{"compound": "O0.6667Hf0.1667Si0.1667 glass", "system": "niobium atom occupying a silicon site, site average", "method": "hybrid DFT (HSE06)", "remark": "this method missed its lab check; a learned potential made the glass", "vertical level above valence band (charge +1 to 0) [eV]": 5.27, "vertical level below conduction band (charge +1 to 0) [eV]": 0.67, "vertical level above valence band (charge 0 to +1) [eV]": 2.40, "vertical level below conduction band (charge 0 to +1) [eV]": 3.54, "vertical level above valence band (charge -1 to 0) [eV]": 2.76, "vertical level below conduction band (charge -1 to 0) [eV]": 3.18}
{"compound": "NbN", "space_group": "I41md", "method": "DFT (r2SCAN)", "shear modulus [GPa]": 245, "Young's modulus [GPa]": 589, "Poisson ratio": 0.20, "density [g/cm³]": 8.17, "hydrostatic bulk modulus [GPa]": 331, "universal anisotropy index": 0.06, "measured": "NbN (cubic, Fm-3m): density = 8.47 g/cm³ (298 K); NbN (hexagonal epsilon, P63/mmc): shear modulus = 201 GPa (ceramic, 300 K, ultrasonic measurements); NbN (hexagonal epsilon-NbN, P63/mmc): Poisson's ratio = 0.272 (ceramic, 300 K, ultrasonic interferometry), bulk modulus = 360 GPa (powder, synchrotron XRD in diamond-anvil cell); NbN (hexagonal): Young's modulus = 480 GPa"}
{"compound": "Ca6Ga5Al", "space_group": "Cmmm", "method": "DFT (r2SCAN)", "reflectance (450 nm) [%]": 55, "reflectance (550 nm) [%]": 64, "reflectance (633 nm) [%]": 69, "reflectance (650 nm) [%]": 68}
{"compound": "tetragonal PtZr2O6", "space_group": "P4_2/mnm", "method": "hybrid DFT (HSE06)", "Young's modulus in HSE06 [GPa]": 245, "shear modulus in HSE06 [GPa]": 92, "bulk modulus [GPa]": 233}
{"compound": "LiTlP2O7", "space_group": "P21", "method": "DFT (r2SCAN)", "electron density of states mass [m_e]": 0.76, "effective density of conduction states at 300 K [per cm³]": 1.7e+19, "distance to the next conduction band [eV]": 1.02, "hole mass [m_e]": 5.4, "hole density of states mass [m_e]": 10, "effective density of valence states at 300 K [per cm³]": 8.5e+20}
{"compound": "monoclinic YNaO2", "space_group": "C2/m", "method": "DFT-PBEsol", "remark": "doubtful: it relaxed to a cell whose proportions differ from the given one's by over 8%", "lowest optical phonon at the zone centre (negative if imaginary) [cm⁻¹]": 131.4, "mean electronic relative permittivity": 3.634, "long-wavelength refractive index (mean over directions)": 1.906}
{"compound": "triclinic PdPt3Si4", "space_group": "P-1", "system": "uniaxial [100] strain of -3%", "method": "HISS+SOC", "density of states within about 0.4 eV of the Fermi level [states/eV per atom]": 0.195}
{"compound": "tetragonal MgTi3N4", "space_group": "I4/mmm", "method": "DFT (r2SCAN)", "bulk modulus [GPa]": 267}
{"compound": "hexagonal Ca3NiIn3Sn2", "space_group": "P-62m", "method": "DFT (r2SCAN)", "mean Bader basin volume (Ca) [Å³]": 14.8, "mean Bader basin volume (Ni) [Å³]": 21.2, "mean Bader basin volume (In) [Å³]": 27.3, "mean Bader basin volume (Sn) [Å³]": 37.6}
{"compound": "monoclinic SrCoPaO5", "space_group": "C2/c", "method": "hybrid DFT (HSE06)", "sizes of the largest moments within atomic spheres (Co) [μB]": 2.93, "sizes of the largest moments within atomic spheres (O) [μB]": 0.17}
{"compound": "Ti2AlN/InGaP2 (001) metal-semiconductor junction", "method": "DFT (r2SCAN)", "interface energy [J/m²]": -0.66}
{"compound": "ScGe/AlGaN2 (0001) metal-semiconductor junction", "method": "DFT (r2SCAN)", "interface energy [J/m²]": 0.74}
{"compound": "orthorhombic gallium niobate", "space_group": "Pnc2", "method": "DFT (r2SCAN)", "hole mass (harmonic mean over directions) [m_e]": 2.153}
{"compound": "tetragonal C12H16AgClN4O6", "space_group": "P-42_1c", "method": "r2SCAN+rVV10", "field gradient Vzz (Ag) [×10²¹ V/m²]": -0.73, "field gradient's asymmetry (Ag)": 0.00, "field gradient Vzz (N) [×10²¹ V/m²]": -5.72, "field gradient's asymmetry (N)": 0.12, "quadrupole coupling size (N) [MHz]": 2.83, "highest NQR line (N) [MHz]": 2.20}
{"compound": "orthorhombic LaRh2Sb", "space_group": "Pnma", "method": "DFT (r2SCAN)", "formation energy [eV/atom]": -0.9}
{"compound": "tetragonal Y2Cu3ZnGa4", "space_group": "P-4m2", "method": "DFT (r2SCAN)", "states at the Fermi level [per eV per atom]": 0.36}